First-principles data

At the r2SCAN meta-GGA level, Y2Ni2Ge (C2/c) shows a volume-normalised absorption cross-section of a small spherical particle in water over 400–700 nm of 18 μm²/μm³ and a volume-normalised absorption cross-section of a small spherical particle in water over 700–1350 nm of 5.4 μm²/μm³.
According to r2SCAN meta-GGA, Y2Ni2Te (P-6m2) has a mean atomic volume of 22.2 Å3/atom.
According to r²SCAN+rVV10, C12H6O4S4 (P21/c) has a C 2p electron count per atom (filled states) of 2.7, a C 2p-band center vs. VBM (occupied states) of -5.56 eV, a H 1s electron count per atom (filled states) of 0.6, a H 1s-band center vs. VBM (occupied states) of -7.14 eV, an O 2p electron count per atom (filled states) of 4.8 and an O 2p-band center vs. VBM (occupied states) of -4.60 eV.
At the r2SCAN meta-GGA level, ordered LaIn0.5Al1.5 (Fmmm) shows a volume-normalised absorption cross-section of a small spherical particle in water over 400–700 nm of 15 μm²/μm³ and a volume-normalised absorption cross-section of a small spherical particle in water over 700–1350 nm of 5.6 μm²/μm³.
At the r²SCAN+rVV10 level, PdZrTe3 (P21/m) shows an EFG Vzz (Pd) of 3.66 ×10²¹ V/m², an electric field gradient asymmetry η at the palladium nucleus of 0.50, an absolute value of eQV_zz/h at the palladium nucleus of 58.4 MHz, a highest-frequency Pd NQR line of 16.8 MHz, an EFG Vzz (Zr) of -1.35 ×10²¹ V/m² and an electric field gradient asymmetry η at the zirconium nucleus of 0.58.
At the r2SCAN meta-GGA level, β-Li2TiO3 (C2/c) (temperature: 300 K) shows a lattice thermal conductivity κL of 3.0 W m-1 K-1, an isotopically pure lattice thermal conductivity of 3.0 W m-1 K-1, a lattice contribution to the thermal conductivity with 100 nm grains of 2.7 W m-1 K-1, a phonon thermal diffusivity of 0.86 mm²/s, a constant-volume volumetric heat capacity ρc_v of 3.51 MJ/(m³ K) and a heat-capacity-weighted anharmonic linewidth (% of frequency) of 7.3. In experiments on Li2TiO3 (C2/c), the thermal conductivity is 3 W/(m K) (polycrystal, 300 K, laser flash diffusivity and heat capacity).
According to r²SCAN+rVV10, La3RuBr3 (I4132) has an Im ε_inter at ħω = 0.5 eV of 12, an Im ε_inter at ħω = 0.75 eV of 8.7, an Im ε_inter at ħω = 1 eV of 5.2, an Im ε_inter at ħω = 1.25 eV of 2.1, an Im ε_inter at ħω = 1.5 eV of 4.0 and an Im ε_inter at ħω = 2 eV of 6.0.
At the r²SCAN+rVV10 level, FrGaSeS (P-1) shows a distance to the convex hull of 0.0 meV/atom, a mass per unit volume of 5.11 g/cm^3 and a SOC-corrected formation energy of -1.180 eV atom⁻¹.
At the r²SCAN+rVV10 level, a (210)-oriented Hg2In5Te2 surface (Cmce) shows a surface energy of 0.44 J/m².
At the r2SCAN meta-GGA level, ErRh3B2 (P6/mmm) shows a partial DOS of Er 5d states at EF per eV and Er atom of 0.31, a partial DOS of Rh 4d states at EF per eV and Rh atom of 0.39 and a partial DOS of B 2p states at EF per eV and B atom of 0.21.
At the r2SCAN meta-GGA level, Ba2PdCuAl4 (Amm2) shows a bare intraband plasma frequency ħω_p of 3.75 eV, a minimum unscreened plasma energy over polarizations of 2.87 eV, a lowest volume plasmon energy Ep of 10.87 eV, a localised surface plasmon Q factor (−ε1/ε2) for 633 nm light of 0.08, a percentage of solar radiation absorbed by an opaque slab of 45 % and a T_vis of a 10 nm film of 38 %.
According to r²SCAN+rVV10, La4SnAsTe2 (P2/m) has a formation energy from the elements of -1.66 eV atom⁻¹.
At the r²SCAN+rVV10 level, a-Ge6Se94 (remark: a learned potential made the glass; this method failed its lab check; its conductivities tend to be low) shows a harmonic (Allen-Feldman) thermal conductivity at 600 K of 0.128 W m-1 K-1.
According to r²SCAN with HSE06 band edges, Sb on Ge's site in 4H-Ge (P63/mmc) (site 4f at 1/3 2/3 0.16, in the growth that favours it most) has a formation energy with the Fermi level at midgap of 0.76 eV.
According to r²SCAN+rVV10, Re(0001)/ZrO2(210) (polar orthorhombic hafnia type) (remark: this method failed a lab check: a work of adhesion's change between two substrates) has an ideal work of separation of 1.81 J/m², a work of adhesion (capped at twice the metal surface energy) of 1.81 J/m² and a θc of 116 deg.
At the HSE06 hybrid DFT level, Zn2SiF8 (C2/m) shows a computed bandgap of 7.13 eV.